Simulation summary

* Ca2ZrS4 in Pbam: DFT-r2SCAN (remark: without LO-TO splitting) highest optical phonon frequency at Γ 340 1/cm
* FrRb2TaO4 in I-42m, +2% equibiaxial strain in (001), other strain components zero: r²SCAN+D3(BJ)-ATM (remark: without LO-TO splitting) highest optical phonon frequency at Γ 825 1/cm
* InCuAl2O4 in P-6m2, -1.5% axial strain in the [11-20] direction: DFT-PBEsol (remark: without LO-TO splitting) highest optical phonon frequency at Γ 789 1/cm
* RuPtO4 in Cmmm: DFT-HSE06 (remark: doubtful: the run may have ended in a false, metastable or unconverged electronic or spin state; without LO-TO splitting) highest optical phonon frequency at Γ 776 1/cm
* PbCd2S2Se in Cmc21: DFT-PBEsol (remark: without LO-TO splitting) highest optical phonon frequency at Γ 289 1/cm
* RbAlAsH in P63mc: DFT-PBEsol (remark: without LO-TO splitting) highest optical phonon frequency at Γ 1643 1/cm
* Zr2Se in P63/mmc: MACE-MPA-0 (machine-learned potential) (remark: without LO-TO splitting) highest optical phonon frequency at Γ 196 1/cm
* C18Br6 in Fdd2, under 4.5 GPa pressure: rVV10 (remark: without LO-TO splitting) highest optical phonon frequency at Γ 2174 1/cm
* LiAuO2 in Cmcm: PET-OMat-S (machine-learned potential) (remark: without LO-TO splitting) highest optical phonon frequency at Γ 581 1/cm
* GeClBr in C2/m, under 1 GPa pressure: rVV10 (remark: without LO-TO splitting) highest optical phonon frequency at Γ 215 1/cm
* cubic SrF2, sheared by +3% between the [001] and [110] axes: DFT-PBEsol (remark: without LO-TO splitting) highest optical phonon frequency at Γ 289 1/cm; vs observed: unstrained SrF2 (fluorite, Fm-3m): highest zone-centre phonon 383 cm⁻¹ (300 K)
* CaAl2Se4 in Cccm: DFT-r2SCAN (remark: without LO-TO splitting) highest optical phonon frequency at Γ 437 1/cm
* Ca3Rh(CN)3 in P63/m: DFT-r2SCAN (remark: without LO-TO splitting) highest optical phonon frequency at Γ 1811 1/cm
* TiV3O8 in Cc: r²SCAN+U (remark: without LO-TO splitting) highest optical phonon frequency at Γ 923 1/cm
* HfZrTiPd4As4 in Pm: DFT-r2SCAN (remark: without LO-TO splitting) highest optical phonon frequency at Γ 282 1/cm
* In2Al2PSb2As in C2: PET-OMAD-S (machine-learned potential) (remark: without LO-TO splitting) highest optical phonon frequency at Γ 382 1/cm
* SbRhF6 in R-3: PET-OMat-S (machine-learned potential) (remark: without LO-TO splitting) highest optical phonon frequency at Γ 490 1/cm
* SnAg2SbBi2 in Cm: DFT-HSE06 (remark: without LO-TO splitting) highest optical phonon frequency at Γ 124 1/cm
* Ba2Lu2O5 in P4/mmm, -3% biaxial strain in the (001) plane: DFT-PBEsol (remark: without LO-TO splitting) highest optical phonon frequency at Γ 696 1/cm
* MoO3 in P63, under biaxial strain of -2.4% in the (10-10) plane: DFT-r2SCAN (remark: without LO-TO splitting) highest optical phonon frequency at Γ 993 1/cm; vs observed: unstrained MoO3 (orthorhombic alpha, Pnma): highest zone-centre phonon 994 cm⁻¹ (powder, micro-Raman)
* SrCaLa2Cu in P4/mmm: MACE-MPA-0 (machine-learned potential) (remark: without LO-TO splitting) highest optical phonon frequency at Γ 201 1/cm
* Tl2SnH5F in I4mm: SevenNet-0 (machine-learned potential) (remark: doubtful: it relaxed to a cell whose proportions differ from the given one's by over 8%; without LO-TO splitting) highest optical phonon frequency at Γ 1686 1/cm
* KSi in P-43n: DFT-r2SCAN (remark: without LO-TO splitting) highest optical phonon frequency at Γ 494 1/cm
* tungstenite (WS2) in P63/mmc: r²SCAN+rVV10 (remark: without LO-TO splitting) highest optical phonon frequency at Γ 444 1/cm; vs observed: highest zone-centre phonon 438 cm⁻¹ (at 300 K, by infrared reflectance, on a pressed pellet)